DFT results

Formula, Space group, Case, Method, Remark, Result, experiment
indium(110) (I4/mmm) contact to zinc germanium nitride (010) (Pna21), -, -, r2SCAN+rVV10 with HSE06 band edges, this method failed a lab check: a barrier's change between two metals on one substrate, electron barrier 1.05 eV; hole barrier 2.22 eV, -
La4PN2, Cmcm, -, r2SCAN, -, shear modulus 40.2 GPa; Young's modulus 103 GPa; Poisson ratio 0.28; density 6.50 g/cm³; hydrostatic bulk modulus 78.9 GPa; universal anisotropy index 0.19, -
Ca2Rh3Co, R-3m, -, PBEsol, -, bulk modulus 130 GPa, -
ScNi4Si2, P42/mnm, -, r2SCAN, -, bulk modulus 180 GPa, -
La6PdGa3, Pnnm, -, r2SCAN, -, mean Bader basin volume (La) 26.4 Å³; mean Bader basin volume (Pd) 29.2 Å³; mean Bader basin volume (Ga) 34.5 Å³, -
C28H22N2O18Sm2, P-1, -, r2SCAN+rVV10, -, volume 9.6 Å³/atom, -
Na3Tm2ScO6, C2/m, -, r2SCAN, -, electron density of states mass 1.9 m_e; effective density of conduction states at 300 K 6.4e+19 per cm³; distance to the next conduction band 0.48 eV; hole mass 2.5 m_e; hole density of states mass 5.8 m_e; effective density of valence states at 300 K 3.5e+20 per cm³, -
As4Se2S3, C2/c, "-3.6% uniaxial strain along [100], other dimensions held", revPBE0, -, onset of strong absorption (10 per μm) 2.739 eV; reflectance at 589 nm 28.24 %; refractive index at 589 nm 3.268; refractive index at 193 nm 2.256; extinction coefficient at 193 nm 1.840, -
BiAlAsO6, P-31c, conduction-band electrons, HSE06 + SOC, -, highest power factor over relaxation time (300 K) 16 ×10¹⁰ W/(m K² s); highest power factor over relaxation time (600 K) 3.6 ×10¹⁰ W/(m K² s), -
Fm-3m KCl(100) on Fd-3m Si(100), -, -, r2SCAN+rVV10, -, shortest distance across 2.27 Å; interface dipole -1.72 eV, -
TiTa5Ir2, P-4m2, -, r2SCAN, -, plasma energy (a) 3.8 eV; plasma energy (c) 4.1 eV, -
RuNiCu3Al5, P4mm, -, r2SCAN+rVV10, -, calculated band gap 0.00 eV, -
amorphous Si63C23H14 at 2.222 g/cm³, -, -, r2SCAN+rVV10, a learned potential made the glass; this method failed its lab check; its conductivities tend to be low, Allen-Feldman thermal conductivity (100 K) 0.351 W/(m K); Allen-Feldman thermal conductivity (150 K) 0.489 W/(m K); Allen-Feldman thermal conductivity (200 K) 0.575 W/(m K); Allen-Feldman thermal conductivity (250 K) 0.630 W/(m K); Allen-Feldman thermal conductivity (400 K) 0.708 W/(m K); Allen-Feldman thermal conductivity (500 K) 0.731 W/(m K), -
In5Ga3, Cmmm, -, r2SCAN, -, "electrons per atom (filled shells, Ga 4p) 1.8; band centre from the Fermi level (filled shells, Ga 4p) -4.15 eV", -
CaAg2F8, P4/mcc, -, r2SCAN shifted to the HSE06 gap, -, refractive index at 589 nm (across c) 1.67; refractive index at 589 nm (along c) 1.84, -
lead sulphide (PbS), Pm-3m, -, r2SCAN, -, volume 24.1 Å³/atom, PbS (Fm-3m): volume 26.15 Å³/atom (diffraction)
Ba2MnPoO6, Fm-3m, -, r2SCAN+U, -, mean Bader basin volume (Ba) 21.8 Å³; mean Bader basin volume (Mn) 7.0 Å³; mean Bader basin volume (Po) 13.9 Å³; mean Bader basin volume (O) 12.9 Å³, -
NaClO4·H2O, C2/c, -, r2SCAN, -, elastic constant (C11) 19.4 GPa; elastic constant (C12) 14.2 GPa; elastic constant (C13) 13.4 GPa; elastic constant (C22) 33.3 GPa; elastic constant (C23) 8.8 GPa; elastic constant (C33) 27.4 GPa, -
ScZr2TiN4, P2/m, -, r2SCAN, -, mean Bader basin volume (Sc) 8.6 Å³; mean Bader basin volume (Zr) 11.1 Å³; mean Bader basin volume (Ti) 8.5 Å³; mean Bader basin volume (N) 12.7 Å³, -
yttrium dodecaboride (110) (Fm-3m)/aluminum phosphide (110) (F-43m), -, -, r2SCAN+rVV10, -, shortest distance across 1.94 Å; interface dipole -0.943 eV, -
TlMnSbI6, P312, -, PBEsol+DMFT, -, largest lasting moment of a d shell in the paramagnet 4.868 μB; largest instantaneous moment of a d shell 4.881 μB, -
Zr2Co3, Cmce, -, r2SCAN, -, volume 15.3 Å³/atom, -
BaGa2TiO6, C2/c, -, r2SCAN, -, mean Bader basin volume (Ba) 24.1 Å³; mean Bader basin volume (Ga) 10.2 Å³; mean Bader basin volume (Ti) 8.3 Å³; mean Bader basin volume (O) 17.2 Å³, -
magnesium germanium phosphide (MgGeP2), P-4m2, -, r2SCAN, -, bulk modulus 72 GPa, -
SrIn2As, Amm2, -, r2SCAN+rVV10, -, mean interband ε2 from 800 to 2500 nm 26, -
Sc7In3N2, I4/mmm, element: Sc, r2SCAN+U+V (U and V by linear response), -, largest moment of an atom by r2SCAN+U+V 0.00 μB, -
Ag3Cu8AuO6, C2/m, -, r2SCAN+U, -, volume 14.5 Å³/atom, -
AgCuZn2, I4/mmm, -, PBEsol, -, lowest optical phonon at the zone centre (negative if imaginary) 97.67 cm⁻¹; resistivity from phonons at 300 K (in the basal plane) 4.315 μΩ cm; resistivity from phonons at 300 K (along c) 4.527 μΩ cm; electron-phonon coupling constant λ 0.322; electrons' mean free path at 300 K 17.86 nm, -
Fe2Mg2OTe3, P-4m2, UUDD spin arrangement, N12, -, magnetic moment 0.00 μB/atom, -
Rb2K3RuO6, C2/m, -, r2SCAN, -, hole mass (along b) 7.7 m_e; hole mass (at 15° from the normal to the bc plane) 7.9 m_e; hole mass (at 15° from c) 36 m_e, -
Zr5Sb, Cmmm, -, r2SCAN, -, unscreened plasma energy of free electrons 2.99 eV; least unscreened plasma energy over polarisations 2.71 eV; lowest plasmon 16.57 eV; sunlight absorbed by an opaque piece 40 %; daylight through a 10 nm film 22 %; width of hyperbolic range 0.00 eV, -
titanium(0001) bonded to orthorhombic perovskite-type lanthanum scandate (001), -, -, r2SCAN+rVV10, this method failed a lab check: a work of adhesion's change between two substrates, work of separation 2.40 J/m²; work of adhesion (at most twice the metal's surface energy) 2.40 J/m²; contact angle 90 degrees, -